Calculated properties

Formula, Space group, System, experimental value, Functional, Volume [Å³ per atom]
Bi(TeO3)I, P21/c, -, "Bi(TeO3)I (P4/nmm): volume = 19.68 Å³/atom (293 K, diffraction)", r2SCAN+D4, 21.1
Ca₅MoN₅, "Pbcm, no. 57", -, -, DFT (r2SCAN), 15.9
C₇H₆FN₃O₄S₂, "P1, no. 1", -, -, PET-OMAD-S+D3(BJ) (machine-learned potential), 10.9
Bi₂O₃ (bismuth trioxide), "P2/c, no. 13", -, Bi2O3 (P-421c): volume = 16.88 Å³/atom (diffraction), r2SCAN+D4, 16.4
CdZnTe2, Pna21, -1.2% uniaxial strain along [001], -, bond-order (force field), 30.4
BiVCl₆, "R3̄, no. 148", uniaxial [0001] strain of -2%, -, SevenNet-0 (machine-learned potential), 26.9
MnInSi, "P4/nmm, no. 129", -, -, DFT (r2SCAN), 17.1
Na3Sr3Sb2P, P-62m, -, -, r2SCAN+rVV10, 29.5
TiPd₇, "Fm3̄m, no. 225", at 3 gigapascals, -, optB86b-vdW, 14.6
TaNi2, Cmmm, -, TaNi2 (I4/mmm): volume = 13.11 Å³/atom (diffraction), hybrid DFT (HSE06), 12.8
Ca₃GeO, "Imma, no. 74", -, Ca3GeO (Pm-3m): volume = 21.14 Å³/atom (diffraction), hybrid DFT (HSE06), 21.0
BaOsPtO6, P-31c, -, -, DFT (PBEsol), 15.1
ordered HfSi₀.₇₅Ge₀.₂₅, "Pmm2, no. 25", -, -, r2SCAN+SOC, 20.2
YHfNO₂, "I2₁2₁2₁, no. 24", at 5 gigapascals, -, PET-OMat-S+D3(BJ) (machine-learned potential), 12.7
NbPdS3, C2/m, -, -, r2SCAN+rVV10, 20.0
TlAgB2Br8, R-3, -, -, r2SCAN+rVV10, 26.4